Experimentally, LaAlO3 (R-3c) at ambient pressure has a thermal conductivity of 0.32 W/(cm K), or 32 W/(m K) (single crystal, substrate at superconducting YBCO bolometer operating temperature) and a thermal conductivity of 11.5 W/(m K) (295 K, dc heated bar). With DFT (PBEsol), we obtain for rhombohedral LaAlO3 in R-3c (at 3 GPa) a softest optical mode frequency at q = 0 (negative if unstable) of 27.91 cm⁻¹, a mean phonon thermal conductivity κ_ph at a temperature of 300 K of 8.671 W m⁻¹ K⁻¹, an in-plane (⊥ c) lattice thermal conductivity at 300 K of 7.975 W m⁻¹ K⁻¹, a lattice contribution to the c-axis thermal conductivity at 300 K of 10.06 W m⁻¹ K⁻¹ and a mean phonon thermal conductivity κ_ph at 300 K, excluding phonon-isotope scattering of 8.680 W m⁻¹ K⁻¹.

Calculations on orthorhombic Be4IrCo3 in Cmmm, #65 with DFT (PBE) yield a D_calc of 8.96 g/cm3, an energy above the convex hull of competing phases of 15 meV per atom, a cohesive energy of the solid of 5.02 eV per atom and a DOS at E_F of 0.83 per eV per atom.

With r2SCAN+rVV10, we obtain for tetragonal RbPN2 in I-42d, #122 a net magnetization of 0.00 μ_B/atom.

With rSCAN, we obtain for trigonal ZrSiC2 in P3m1, #156 (+2.4% uniaxial deformation along [11-20]) (remark: doubtful) a CBM effective mass of 0.30 mₑ.

With DFT (r2SCAN), we obtain for cubic NiHfGe in F-43m, #216 a m_h* (harmonic average over directions) of 0.481 mₑ, a G_VRH of 93.23 GPa, a VRH Young's modulus of 234.0 GPa, an elastic stiffness constant C11 of 277.6 GPa and an elastic stiffness constant C12 of 99.97 GPa.

Calculations on ZrSnO4 in I41/amd with DFT (PBEsol) (remark: doubtful: the cell is unstable against strain in DFT) yield an elastic stiffness constant C11 of 291.8 GPa, an elastic stiffness constant C12 of 96.46 GPa, an elastic stiffness constant C13 of 129.6 GPa, an elastic stiffness constant C33 of 393.0 GPa and an elastic stiffness constant C44 of 57.60 GPa.

With PET-MAD-S 1.6 (machine-learned potential), we obtain for a freestanding sheet of indium(II) selenide (InSe) a softest optical mode frequency at q = 0 (negative if unstable) of 33.59 cm⁻¹.

With HSE03, we obtain for a freestanding sheet of ordered W0.5Mo0.5Te2 a calculated direct gap E_g,dir of 1.384 eV.